Calculated properties

r²SCAN with the coupling to phonons predicts that Al2LaGe2 [P-3m1] has a Sommerfeld coefficient γ in r2SCAN of 5.71 mJ/(mol K²). Measurements on it find a Sommerfeld coefficient of 5 mJ/(mol K²) (below about 8 K, from the heat capacity). PBEsol, quasi-harmonic to first order, at constant pressure gives Bi7Nd3 [Cmmm] a heat capacity at constant pressure at 300 K by PBEsol of 259 J/(mol K).